First-principles data

formula	symmetry	system	theory	result	observed
La2CoPdO6	P21/c, no. 14	-	r2SCAN+U	largest magnetic moment from the spin density integrated over an atomic sphere 2.51 μB; total energy of the lowest non-AM ordering minus that of the lowest AM ordering -12 meV per magnetic atom	-
C24H12B2N4S4	P-1	-	r2SCAN+rVV10	hull distance 362 meV/atom; atomisation energy per atom 5.47 eV/atom; calculated density 1.54 g/cm^3	-
grossular (Ca3Al2Si3O12)	-	point defect Al_Ca, Δμ at the growth limit of lowest defect ΔHf	r2SCAN with HSE06 band edges	defect formation energy at the valence band maximum (q = +1) -2.47 eV; defect formation energy at the valence band maximum (q = 0) 3.61 eV; defect formation energy at the valence band maximum (q = -1) 10.31 eV	-
wurtzite boron nitride	-	uniaxially strained by -4.5% along [11-20]	r2SCAN	lowest zone-centre optic mode frequency (negative when imaginary) 486.3 cm⁻¹; direction-averaged lattice contribution to the thermal conductivity at 300 K 795.2 W m⁻¹ K⁻¹; phonon thermal conductivity perpendicular to the c-axis at 300 K 825.9 W m⁻¹ K⁻¹; κL,c(300 K) 733.9 W m⁻¹ K⁻¹; lattice thermal conductivity (κxx + κyy + κzz)/3 at 300 K with one isotope per element 1537 W m⁻¹ K⁻¹	unstrained BN (P63/mmc): thermal conductivity 390 W/(m K) (polycrystal, in the basal plane, 295 K, steady state); unstrained BN (cubic, F-43m): thermal conductivity 760 W/(m K) (300 K); unstrained BN (hexagonal, P63/mmc): thermal conductivity 3 W/(m K) (along c, approximate value)